DFT results

* RbCoPd<sub>4</sub> (Cmmm): r²SCAN mean atomic volume 18.8 A^3/atom
* Ti<sub>3</sub>O<sub>4</sub> (I4/mmm): r²SCAN mean atomic volume 9.9 A^3/atom
* ZrCoPH (P4/nmm): r²SCAN mean atomic volume 11.2 A^3/atom
* ScCuBe<sub>2</sub> (R-3m): r²SCAN mean atomic volume 12.5 A^3/atom
* Ag<sub>2</sub>Ga<sub>2</sub>TeSe<sub>3</sub> (C2): HSE06+D3 mean atomic volume 25.2 A^3/atom
* LiRuAl<sub>2</sub> (Fm-3m): GGA-PBE mean atomic volume 13.7 A^3/atom
* rock-salt scandium monosulphide, at 8 GPa: PW91 mean atomic volume 16.5 A^3/atom; vs experimental value: ScS (Fm-3m) at ambient pressure: volume 17.23 Å³/atom (diffraction)
* ordered K<sub>0.25</sub>Na<sub>0.75</sub>Cl (Pm-3m): r2SCAN+rVV10 mean atomic volume 24.3 A^3/atom
* zinc-blende mercury(II) selenide: GGA-PBEsol mean atomic volume 29.0 A^3/atom; vs experimental value: volume 28.07 Å³/atom (diffraction)
* GaScIn<sub>2</sub>N<sub>4</sub> (I-4m2): GGA-PBEsol mean atomic volume 11.5 A^3/atom
* Sc<sub>2</sub>CI<sub>2</sub> (Ibam): r2SCAN+rVV10 mean atomic volume 28.1 A^3/atom
* MgZnSSe (Pmm2), +0.8% biaxial strain in the (010) plane: PW91 mean atomic volume 24.1 A^3/atom
* rock-salt lithium bromide, at 15 GPa: PET-OMAD-S (machine-learned potential) mean atomic volume 15.0 A^3/atom; vs experimental value: LiBr (Fm-3m) at ambient pressure: volume 20.81 Å³/atom (diffraction)
* LaSn2 (Cmmm): r²SCAN mean atomic volume 29.7 A^3/atom
* ordered CdS<sub>0.5</sub>Te<sub>0.5</sub> (R-3m): GGA-PBE mean atomic volume 24.9 A^3/atom
* ordered CrI<sub>1.5</sub>Br<sub>1.5</sub> (P1): r2SCAN+rVV10 mean atomic volume 30.7 A^3/atom
* Cs<sub>3</sub>NaS (P6<sub>3</sub>/mmc): GGA-PBE mean atomic volume 71.6 A^3/atom
* Hf<sub>4</sub>H<sub>7</sub> (P-43m): r²SCAN mean atomic volume 9.4 A^3/atom
* SrLaTa2N5 (P4/mmm): GGA-PBEsol mean atomic volume 14.2 A^3/atom
* SrNpF<sub>5</sub> (Cc): r²SCAN mean atomic volume 13.7 A^3/atom
* brucite-type iron dihydroxide: r2SCAN+U+rVV10 mean atomic volume 8.2 A^3/atom; vs experimental value: Fe(OH)2 (Cmcm): volume 7.45 Å³/atom (diffraction)
* NaYBeF6 (P21/m): r²SCAN mean atomic volume 12.3 A^3/atom
* YSn (Cmcm): r²SCAN mean atomic volume 27.5 A^3/atom
* CdIn<sub>2</sub> (Fm-3m): GGA-PBEsol mean atomic volume 26.4 A^3/atom